PBEsol ΔSCF, scaled to measurement predicts that LuSiO<sub>2</sub>N [#15] has an estimated energy of Ce³⁺'s lowest 4f-5d absorption of 3.45 eV.
PBEsol ΔSCF, scaled to measurement predicts that CaSrCs<sub>2</sub>Br<sub>6</sub> [#14] has an estimated energy of Ce³⁺'s lowest 4f-5d absorption of 3.67 eV.
r2SCAN+U ΔSCF, scaled to measurement gives Mg<sub>3</sub>YSrLiN<sub>4</sub> [#7] an estimated energy of Ce³⁺'s lowest 4f-5d absorption of 1.71 eV.